Computed values

## Ga₅Mn₂ [P4/mbm]
r2SCAN with spin–orbit coupling results
spin magnetization μ₀M: 0.58 T
measured: saturation moment per atom = 0.3871 μB (magnetisation measurement)

## Ag₂Pd₆Ni [Fmmm]
r2SCAN with spin–orbit coupling results
spin magnetization μ₀M: 0.17 T

## IrNi₂Ge [P4/mmm]
r2SCAN with spin–orbit coupling results
spin magnetization μ₀M: 0.20 T

## Ni5Ga [Cmmm]
r2SCAN with spin–orbit coupling results
spin magnetization μ₀M: 0.41 T

## Pt₅Ni [P6̄2m]
r2SCAN with spin–orbit coupling results
spin magnetization μ₀M: 0.39 T

## Rh2FeSb [I4/mmm]
r2SCAN with spin–orbit coupling results
spin magnetization μ₀M: 0.70 T
measured: Rh2FeSb (phase not stated): saturation moment per atom = 0.7 μB (77 K, in 7 kOe)

## Fe3Rh4Zn [Pmmm]
r2SCAN with spin–orbit coupling results
spin magnetization μ₀M: 1.50 T

## NbFeTe₂ [P2₁/c]
r2SCAN with spin–orbit coupling results
spin magnetization μ₀M: 0.24 T

## Ni₁₅Co₂Sc₂ [R3̄m]
r2SCAN with spin–orbit coupling results
spin magnetization μ₀M: 0.59 T

## Co₇Fe₉ [Pm3̄m]
r2SCAN with spin–orbit coupling results
spin magnetization μ₀M: 2.46 T

## Mn2CoInC [P4/mmm]
r2SCAN with spin–orbit coupling results
spin magnetization μ₀M: 1.41 T

## ScCo4Ag [F-43m]
r2SCAN with spin–orbit coupling results
spin magnetization μ₀M: 0.91 T

## RhNi₆Fe₂ [C2/m]
r2SCAN with spin–orbit coupling results
spin magnetization μ₀M: 1.29 T

## CuPt₅Ni₂Y₂ [P4/mbm]
r2SCAN with spin–orbit coupling results
spin magnetization μ₀M: 0.10 T

## CrNaGe₂O₆ pyroxene
r2SCAN with spin–orbit coupling results
spin magnetization μ₀M: 0.31 T

## FeNi5Al4 [P4/mmm]
r2SCAN with spin–orbit coupling results
spin magnetization μ₀M: 0.39 T

## AlZnFe₁₄ [P4/mmm]
r2SCAN with spin–orbit coupling results
spin magnetization μ₀M: 2.20 T

## PtNi₁₂Co₃ [P4/mmm]
r2SCAN with spin–orbit coupling results
spin magnetization μ₀M: 1.00 T

## PtFe₄V [F4̄3m]
r2SCAN with spin–orbit coupling results
spin magnetization μ₀M: 1.24 T

## ZnPt₈Rh₂ [C2/m]
r2SCAN with spin–orbit coupling results
spin magnetization μ₀M: 0.11 T

## ZnFe₂Sc₆ [Immm]
r2SCAN with spin–orbit coupling results
spin magnetization μ₀M: 0.12 T

## GaCoHf₄ [I422]
r2SCAN with spin–orbit coupling results
spin magnetization μ₀M: 0.05 T

## Pd₃Ni₄Co [I4/mmm]
r2SCAN with spin–orbit coupling results
spin magnetization μ₀M: 0.73 T

## Rh₃Ni [Pmmm]
r2SCAN with spin–orbit coupling results
spin magnetization μ₀M: 0.37 T